Computed values

According to r²SCAN+rVV10, SrHfBi2 (R-3m) has a Sr-4d N(EF) per eV per Sr atom of 0.13, a Hf-5d N(EF) per eV per Hf atom of 0.32, a Bi-6s N(EF) per eV per Bi atom of 0.002 and a Bi-6p N(EF) per eV per Bi atom of 0.11. According to rev-vdW-DF2, Ni3Cu3Sn2 (Pmmm, orthorhombic) has a D(E) averaged from about 0.2 eV below to about 0.2 eV above EF of 0.528 states/eV per atom. According to r²SCAN+rVV10, FeIn2Se3S (P1, triclinic) has a maximum on-site magnetic moment of 3.29 μ_B, a saturation magnetisation μ_0M_s of 0.00 T and an energy change from FM to the most stable non-FM ordering of -6 meV per magnetic atom. According to SevenNet-l3i5 (machine-learned potential), K3BiF6 (R3) has a modulus of rigidity (Hill average) of 11.83 GPa, a Young's modulus (Voigt–Reuss–Hill average) of 30.97 GPa, an elastic constant C11 of 48.19 GPa, an elastic constant C12 of 24.72 GPa, an elastic constant C13 of 18.48 GPa and an elastic constant C33 of 32.17 GPa. At the r²SCAN+U level, RbFePaO4 (Imma, orthorhombic) shows an electric field gradient Vzz at Rb of -6.45 ×10²¹ V/m², a η of the EFG at Rb of 0.81, a Rb quadrupolar coupling magnitude of 20.8 MHz, a highest ν_NQR(Rb) of 11.5 MHz, an electric field gradient Vzz at Fe of 10.5 ×10²¹ V/m² and a η of the EFG at Fe of 0.02. According to r²SCAN+rVV10, C7H7NO (P21/c, monoclinic) has a mh at 6° to [100] of 2.4 mₑ and a mh* (6° from c*) of 20 mₑ. According to dielectric-dependent PBE0, a Ga0.6Hf0.4O1.03N0.44/SiGe3 gate stack (remark: a learned potential made the glass; this method failed its lab check) has a calculated band gap of the dielectric of 4.141 eV. According to r2SCAN, Hf3Ti3CoSb2 (P-62m, hexagonal) (in the Hf3Zr3CoSb2 lattice) has an average nearest-neighbor distance ⟨dNN⟩ of 2.805 Å and an average distance from the Ti site to its 13 nearest neighbors of 3.220 Å. At the r2SCAN level, Ca2Sc3S6 (C2/m) shows an average QTAIM charge of Ca of 1.49 e, an average QTAIM charge of Sc of 1.82 e and an average QTAIM charge of S of -1.41 e. At the r2SCAN level, a defect pair of a substitutional fluorine impurity at the oxygen site and an oxygen-on-nitrogen antisite defect in Si2N2O (disilicon dinitride oxide) (Cmc21, orthorhombic) shows a binding energy of the complex (> 0 is attractive) for F_O⁺ + O_N⁺ ⇌ (F_O-O_N)²⁺ of -0.60 eV, a binding energy of the complex (> 0 is attractive) for F_O⁻ + O_N⁺ ⇌ (F_O-O_N)⁰ of 1.98 eV and a binding energy of the complex (> 0 is attractive) for F_O⁻ + O_N⁻ ⇌ (F_O-O_N)²⁻ of 0.35 eV. According to r2SCAN, Zn2Mg2SeTe3 (R3m) has a lowest zone-center optical phonon frequency (negative if imaginary) of 32.25 cm-1. According to r²SCAN+rVV10, Hg3NpSe2Cl6 (C2/m) has a me* (DOS) of 4.9 mₑ, an effective density of states for electrons at T = 300 K of 2.7e+20 per cm³, a CB1–CB2 separation within the CBM spin channel of 0.03 eV, a ΔE from CBM to opposite-spin CBM of 0.13 eV, a hole mass of 3.1 mₑ and a m*_DOS,h of 3.3 mₑ. At the r2SCAN level, palmierite-type strontium orthovanadate shows a density of 4.48 g/cc. According to RPBE, corundum-type chromia has a Cr spin moment of 2.30 μ_B. In experiments on it, the ordered moment is 2.48 μB (for Cr, spherical neutron polarimetry). At the r²SCAN+rVV10 level, MoP(0001) (P-6m2) on Na2O(111) (Fm-3m), coincidence cell 2 (remark: this method failed a lab check: work of separation) shows an interfacial work of separation of 0.705 J/m². According to r2SCAN, NaLaTi2O6 (R3) has an energy above hull (E_hull) of 23 meV/atom, a cohesion energy of 6.46 eV per atom and a density of 5.08 g/cc. According to HSE06, RbMgNpTe3 (Cmcm, orthorhombic) has a calculated E_gap of 1.71 eV. According to r2SCAN, TiGaSn (P2, monoclinic) has a total magnetic moment per atom of 0.04 μ_B/atom. According to HSE06, ZnIn2SnO6 (R3, rhombohedral) has a calculated E_gap of 2.97 eV. At the r2SCAN level, Zr3ZnN (Pm-3m) shows a bulk modulus B of 150 GPa. At the r2SCAN level, HfVSi (P4/nmm, tetragonal) shows a modulus of rigidity of 79.8 GPa, an elastic modulus of 207 GPa, a Poisson ratio of 0.30, a density of 9.00 g/cc, a bulk modulus of elasticity of 171 GPa and a universal anisotropy index A^U of 5.9. At the PBEsol + spin-orbit coupling level, HfTi2N3 (Immm) shows a plasma frequency ωp of 7.1 eV, a square root of the mean-square Fermi velocity of 0.72 ×10⁶ m/s, a D(EF) including both spins of 0.38 per eV per atom, a λep of 0.67, a transport electron-phonon coupling constant of 0.91 and an energy below which phonons contribute 50% of the transport coupling constant λtr of 26 meV. At the r²SCAN+rVV10 with HSE06 band edges level, a film of Cu(100) (Fm-3m) on PrOI(001) (P4/nmm) (remark: this method failed a lab check: a barrier's change between two metals on one substrate; 4f levels left out) shows an n-type SBH of 1.16 eV and a p-type SBH of 3.16 eV. At the r²SCAN+rVV10 level, the (10-12) facet of cinnabar mercury telluride (Te-terminated, with Hg3Te beneath, from the bulk band edges) shows an E_vac − E_CBM of 4.33 eV. Experimentally, HgTe (F-43m) has a surface electron affinity of 5.5 eV. According to HSE06, C4H3KO4 (Pbcm, orthorhombic) has a calculated direct band gap of 4.80 eV and a calculated band gap with SOC of 4.72 eV. At the HSE06 level, Ce5AmN6 (C2/m, monoclinic) shows a calculated E_gap of 0.00 eV. At the r2SCAN level, YBO2Se (Cmc21, orthorhombic) shows a high-frequency dielectric constant ε∞ of 3.93, an ε_ion of 5.43, an optical index n of 1.98, a refractive index anisotropy (Δn) of 0.375, a sub-bandgap reflectance of 0.109 and an electronic dipole polarizability of 11.5 Å³ per formula unit. According to r²SCAN with HSE06 band edges, a strontium monovacancy in SrCa5O6 (C2/m, monoclinic) has a PL FWHM (300 K, electron capture, initial charge -1) of 0.58 eV. At the PBEsol level, TaCo (Cmcm, orthorhombic) shows a D(E) averaged from about 0.2 eV below to about 0.2 eV above EF of 0.536 states/eV per atom, a mean carrier speed at the Fermi energy of 2.782 10⁵ m/s, an isotropically averaged Drude plasma energy of 3.390 eV and an orientationally averaged ρλ figure of merit of 17.49 10⁻¹⁶ Ω m². According to r2SCAN, Ca2Au5Si (I4mm, tetragonal) has a Ca-3d N(EF) per eV per Ca atom of 0.23, an Au-5d N(EF) per eV per Au atom of 0.062 and a Si-3p N(EF) per eV per Si atom of 0.35. According to r²SCAN + spin-orbit coupling, Sr2Ca2As2O (I4/mmm) has an intrinsic Seebeck coefficient along the a axis at 900 K of -326 μV/K and a Sc (undoped, 900 K) of -462 μV/K. At the r2SCAN level, ScPdSn2 (P4/mmm) shows an electric field gradient Vzz at Sc of 0.25 ×10²¹ V/m², a η of the EFG at Sc of 0.00, a Sc quadrupolar coupling magnitude of 1.32 MHz, a highest ν_NQR(Sc) of 0.283 MHz, an electric field gradient Vzz at Pd of 0.61 ×10²¹ V/m² and a η of the EFG at Pd of 0.00.